Within r2SCAN+rVV10, WS2 (P-6m2) (at 1.5 GPa) is found to have a direction-averaged hole mass mh (harmonic mean) of 0.817 m_0. Measurements on WS2 (single layer, P63/mmc) find a hole mass of 0.4 m_e (monolayer, film, 110 K, ARPES).
YTaNi2Sn2 (R3m) was studied in PBEsol, where its direction-averaged hole mass mh (harmonic mean) equals 0.692 m_0.
Within r²SCAN, HfO6Si2 (C222) (pressurized to 20 GPa) is found to have a direction-averaged hole mass mh (harmonic mean) of 1.181 m_0.
Within r²SCAN, titanium palladium platinum germanide (Ti4Pd3PtGe4) (P-43m) is found to have a direction-averaged hole mass mh (harmonic mean) of 0.731 m_0, a maximum zone-centre vibrational frequency of the computational cell of 280.9 cm^-1 and a formation energy referenced to the F-43m phases of TiPtGe and TiPdGe of 1.119 meV/atom.
yttrium tungsten nitride (YWN3) (Pm) was studied in PBEsol, where its direction-averaged hole mass mh (harmonic mean) equals 0.369 m_0, its G_Hill equals 42.72 GPa, its Hill Young's modulus EH equals 116.2 GPa, its Poisson's ratio (Voigt–Reuss–Hill average) equals 0.360 and its vL (polycrystal) equals 5.282 km s⁻¹.
Within PBEsol, BiNa2S2ScSe2 (P2/m) is found to have a direction-averaged hole mass mh (harmonic mean) of 0.398 m_0 and a median energy of optical excitations of 4.103 eV.
Within r²SCAN, As4Ga7P3 (R3m) is found to have a direction-averaged hole mass mh (harmonic mean) of 0.194 m_0.
Within r²SCAN, Cd3Pb2SeTe4 (Cm) is found to have a direction-averaged hole mass mh (harmonic mean) of 1.051 m_0.
Within r²SCAN, ordered Cd0.25Hg0.25Zn0.5Te (Aem2) (ordered Cm structure with 62% unlike-atom pairs) is found to have a direction-averaged hole mass mh (harmonic mean) of 0.183 m_0 and a ΔE relative to the Pm ordered structure (46% unlike pairs) of -2.162 meV/atom.
CdLi2STe (P3m1) (+1.5% (0001) biaxial strain) was studied in r²SCAN, where its direction-averaged hole mass mh (harmonic mean) equals 0.402 m_0, its energy relative to the unstrained structure equals 2.254 meV/atom and its average in-plane normal stress (+ tensile, − compressive) equals 1.062 GPa.
A 2D form of I2SSb2Se (Pm) (3-layer slab) was studied in rVV10, where its direction-averaged hole mass mh (harmonic mean) equals 1.222 m_0.
YTlGeCl6 (P312) was studied in r2SCAN+SOC, where its direction-averaged hole mass mh (harmonic mean) equals 1.963 m_0.
NaTlCu2Te2 (P-3m1) was studied in LDA, where its direction-averaged hole mass mh (harmonic mean) equals 0.149 m_0.
hafnium nickel aluminum arsenide (Hf2Ni2AlAs) (I-42d) (uniaxial strain ε = +2% along [001]) was studied in HSE06 (remark: doubtful), where its direction-averaged hole mass mh (harmonic mean) equals 0.669 m_0.
ordered Ba0.5Sr0.5O2 (Pmmm) (m/n superlattice, m = 1, n = 1) was studied in mBEEF (remark: doubtful), where its direction-averaged hole mass mh (harmonic mean) equals 1.173 m_0.
Br3I (P-1) was studied in rev-vdW-DF2, where its direction-averaged hole mass mh (harmonic mean) equals 1.833 m_0.
Within SOGGA, tetragonal LaO4V (remark: doubtful) is found to have a direction-averaged hole mass mh (harmonic mean) of 1.463 m_0.
Within OFR2, ordered Ga0.125Al0.875P0.25As0.75 (Pm) is found to have a direction-averaged hole mass mh (harmonic mean) of 0.269 m_0.
Within SCAN, francium tin hydride (Fr2SnH6) (P-3m1) is found to have a direction-averaged hole mass mh (harmonic mean) of 1.244 m_0.
CCuNSe (P6_3mc) was studied in LDA, where its direction-averaged hole mass mh (harmonic mean) equals 0.513 m_0.
FLiO4SZn (C2/c) was studied in r²SCAN, where its direction-averaged hole mass mh (harmonic mean) equals 2.050 m_0.
Within SCAN+rVV10, GeHfO8Si2 (Cmmm) is found to have a direction-averaged hole mass mh (harmonic mean) of 1.557 m_0.
CaO6PbSe (P312) was studied in SOGGA11, where its direction-averaged hole mass mh (harmonic mean) equals 4.803 m_0.
Within HSE06, elpasolite Cl6Cs2NaYb ((001) in-plane biaxial strain of +2.4%, no out-of-plane cell relaxation) (remark: doubtful) is found to have a direction-averaged hole mass mh (harmonic mean) of 2.034 m_0.